{"compound": "Cs3NaS2", "space_group": "P-4m2", "method": "DFT-r2SCAN", "E_form [eV/atom]": -1.12}
{"compound": "Ag3O", "space_group": "P-31m", "method": "DFT-r2SCAN", "net spin moment [μ_B/atom]": 0.00}
{"compound": "Ca2Hf7O16", "space_group": "R-3", "system": "vanadium substitutional on hafnium, site 3a at 0 0 0", "method": "r²SCAN with HSE06 band edges", "remark": "further charges may be stable", "ZPL energy for hole capture by the -1 charge state [eV]": 3.23, "E_rel (h⁺ capture at q = -1) [eV]": 0.96, "⟨ħω⟩ (h⁺ capture, initial q = -1) [meV]": 77, "lower bound on the HR factor for hole capture at charge -1": 12.6, "classical barrier for nonradiative hole capture in charge state -1 [eV]": 1.34, "PL band maximum ħω_max for radiative capture of a VBM hole in charge state -1 [eV]": 2.27}
{"compound": "MnAt2O6", "space_group": "P21", "method": "r²SCAN+U", "nearest-neighbour At–O distance [Å]": 1.96, "nearest-neighbour Mn–O distance [Å]": 2.12}
{"compound": "Cs4N2Br3", "space_group": "C2/c", "method": "r²SCAN+rVV10", "Bader partial charge averaged over Cs sites [e]": 0.83, "Bader partial charge averaged over N sites [e]": -0.40, "Bader partial charge averaged over Br sites [e]": -0.84}
{"compound": "ZrSi4C5", "space_group": "I-4", "method": "PET-OMAD-S (machine-learned potential)", "elastic constant C44 [GPa]": 103.9, "ν_H": 0.307, "v_L (polycrystal) [km s⁻¹]": 8.914, "transverse wave speed c_T in a polycrystalline solid [km s⁻¹]": 4.708, "elastic-constant Debye temperature T_D [K]": 696.1}
{"compound": "Y2MnPd9", "space_group": "P4/mmm", "method": "DFT-r2SCAN", "E_form [eV/atom]": -0.69}
{"compound": "Hf2FeSi", "space_group": "Cmcm", "method": "TM", "N(E) within ~0.2 eV of E_F [states/eV per atom]": 0.453, "electron spin polarization in an energy window around E_F [%]": 15.43, "largest single-site spin moment (m_max) [Bohr magnetons]": 0.837}
{"compound": "YScN2", "space_group": "C2", "system": "-1% biaxial strain in the (010) plane", "method": "DFT-PBEsol", "strain energy [meV atom⁻¹]": 3.515, "direction-averaged in-plane stress σ_ip (positive for tension) [GPa]": -4.312}
{"compound": "SrCaSe2", "space_group": "P4/nmm", "method": "r²SCAN+rVV10", "electron DOS mass m_de [m₀]": 0.87, "effective density of states in the conduction band at 300 K [cm⁻³]": 2e+19, "E_CB2 − E_CB1 [eV]": 0.00, "effective mass (holes) [m₀]": 0.80, "valence-band density-of-states effective mass [m₀]": 1.4, "effective density of states for holes at T = 300 K [cm⁻³]": 4.4e+19}
{"compound": "MnPF", "space_group": "P-1", "method": "DFT-r2SCAN", "elastic constant C24 [GPa]": -8.0, "elastic constant C25 [GPa]": -3.3, "elastic constant C26 [GPa]": 0.0, "elastic constant C34 [GPa]": 4.3, "elastic constant C35 [GPa]": -6.8, "elastic constant C36 [GPa]": -8.4}
{"compound": "CuHgInTe3", "space_group": "Cm", "method": "HSE06 + spin-orbit coupling", "intrinsic Seebeck coefficient at 300 K with DOS scattering [uV/K]": -569, "intrinsic Seebeck coefficient at 600 K with DOS scattering [uV/K]": -275, "intrinsic Seebeck coefficient at 900 K with DOS scattering [uV/K]": -182}
{"compound": "Ti2Sn", "space_group": "Cmcm", "method": "DFT-r2SCAN", "volume scaling exponent of the magnetic moment": 2.65, "hydrostatic bulk modulus [GPa]": 103}
{"compound": "Mn3Si2Se6", "space_group": "P-31c", "method": "DFT-r2SCAN", "energy above hull (E_hull) [meV atom⁻¹]": 9, "E_coh [eV/atom]": 3.83, "volumetric mass density [g/cm3]": 4.67}
{"compound": "rock salt sodium fluoride", "space_group": "Fm-3m", "system": "holes", "method": "HSE06 + spin-orbit coupling", "remark": "The holes are so heavy that they may hop rather than move in bands, which the calculation assumes", "thermopower S with 1e+18 carriers/cm³ at 900 K [uV/K]": 966, "thermopower S with 1e+19 carriers/cm³ at 900 K [uV/K]": 768, "thermopower S with 1e+20 carriers/cm³ at 900 K [uV/K]": 570, "thermopower S with 1e+21 carriers/cm³ at 900 K [uV/K]": 374}
{"compound": "Ag5SbSe5", "space_group": "C2/m", "method": "DFT-r2SCAN", "antimony electric field gradient (V_zz) [×10²¹ V/m²]": 4.84, "Sb-site field-gradient asymmetry parameter": 0.85, "absolute value of eQV_zz/h at the antimony nucleus [MHz]": 63.6, "highest pure quadrupole resonance frequency of antimony [MHz]": 17.2}
{"compound": "hexagonal Mn3Ge", "space_group": "P63/mmc", "system": "Ag substituting for Ge, 1 in 6", "method": "DFT-r2SCAN", "unit-cell parameter a [Å]": 5.528, "c-axis length [Å]": 4.450, "avg. dopant–NN distance (12 neighbors) [Å]": 2.778, "change in cell volume per atom [%]": 4.810}
{"compound": "Y3Pd4Ge6", "space_group": "P21/m", "method": "DFT-r2SCAN", "yttrium 4d occupation number per atom": 2.0, "occupied Y 4d band center relative to the Fermi level [eV]": -2.67, "palladium 4d occupation number per atom": 9.2, "occupied Pd 4d band center relative to the Fermi level [eV]": -4.10, "germanium 4s occupation number per atom": 1.4, "occupied Ge 4s band center relative to the Fermi level [eV]": -8.97}
{"compound": "TaGe2/Si (111) metal-semiconductor junction", "method": "DFT-r2SCAN", "γ_int [J/m2]": 1.23}
{"compound": "CaPd2InGa", "system": "(100)-oriented slab, about 9 Å thick (on the ordered crystal's own axes), with Sn for the outermost Ga", "method": "DFT-HSE06", "theoretical electronic band gap [eV]": 0.00}
{"compound": "CaTiNi2", "space_group": "P4/mmm", "method": "DFT-r2SCAN", "nearest-neighbour Ti–Ni distance [Å]": 2.53, "nearest-neighbour Ca–Ni distance [Å]": 3.06}
{"compound": "pyrochlore Tm2Ru2O7", "method": "PBEsol+U", "highest LO frequency of the IR-active modes [cm^-1]": 703}
{"compound": "Ta2WMo3", "space_group": "Cmmm", "method": "DFT-r2SCAN", "unscreened plasma frequency [eV]": 7.18, "root mean square (RMS) electron velocity on the Fermi surface [×10⁵ m/s]": 8.40, "λ × ρ_0 [×10⁻¹⁶ Ω m²]": 8.39, "smallest intraband plasma frequency [eV]": 6.89, "maximum plasma frequency [eV]": 7.47, "electrical resistivity times electron mean free path (ρ·λ) for transport along the best axis [×10⁻¹⁶ Ω m²]": 7.85}
{"compound": "RbSb(SO4)F2", "space_group": "Pna21", "method": "DFT-r2SCAN", "elastic constant C44 [GPa]": 15.3, "elastic constant C55 [GPa]": 8.9, "elastic constant C66 [GPa]": 7.6}
{"compound": "Mg2Hf4Zr", "space_group": "Cmmm", "method": "DFT-r2SCAN", "CIELAB lightness": 81, "CIELAB a*": 3, "b* value": 1, "CIE 1976 a,b chroma": 3}
{"compound": "WC-type vanadium nitride", "measured": "VN (Fm-3m): plasma energy 8.04 eV (film, 295 K, Drude-Lorentz fit to published optical spectra)", "method": "DFT-r2SCAN", "plasma frequency ω_p [eV]": 1.6, "root-mean-square Fermi velocity [×10⁶ m/s]": 0.30, "logarithmic average phonon frequency ω_log [meV]": 38, "Allen–Dynes root-mean-square phonon frequency ω_2 [meV]": 54, "Eliashberg function moment 2∫ω α²F(ω) dω [meV²]": 160, "phonon energy ħω where cumulative λ(ω) reaches λ/2 [meV]": 48}
{"compound": "LiHgPu2O8", "space_group": "Cmmm", "method": "DFT-HSE06", "theoretical lowest direct bandgap [eV]": 0.74}
{"compound": "Ca2NiB10", "space_group": "Pbam", "method": "DFT-r2SCAN", "(ρλ)_max (worst transport axis) [×10⁻¹⁶ Ω m²]": 137}
{"compound": "In2Se3-tet/TeO2 van der Waals heterostructure", "method": "r²SCAN+rVV10", "interlayer binding energy [meV/Å^2]": 13.1, "interlayer distance [Å]": 3.16, "interface dipole energy [eV]": 0.0237}
{"compound": "GdNiSi2", "space_group": "Cmcm", "method": "DFT-r2SCAN", "unscreened plasma frequency [eV]": 4.51, "root mean square (RMS) electron velocity on the Fermi surface [×10⁵ m/s]": 6.00, "λ × ρ_0 [×10⁻¹⁶ Ω m²]": 15.4, "smallest intraband plasma frequency [eV]": 3.49, "maximum plasma frequency [eV]": 5.03, "electrical resistivity times electron mean free path (ρ·λ) for transport along the best axis [×10⁻¹⁶ Ω m²]": 12.6}
{"compound": "PdCu6Ge", "space_group": "P-6m2", "method": "DFT-r2SCAN", "elastic constant C11 [GPa]": 229, "elastic constant C12 [GPa]": 134, "elastic constant C13 [GPa]": 110, "elastic constant C33 [GPa]": 257, "elastic constant C44 [GPa]": 38.8}
{"compound": "Na4Y3MnS8", "space_group": "R-3m", "method": "DFT-r2SCAN", "nearest-neighbour Mn–S distance [Å]": 2.58, "nearest-neighbour Y–S distance [Å]": 2.72, "nearest-neighbour Na–S distance [Å]": 2.86}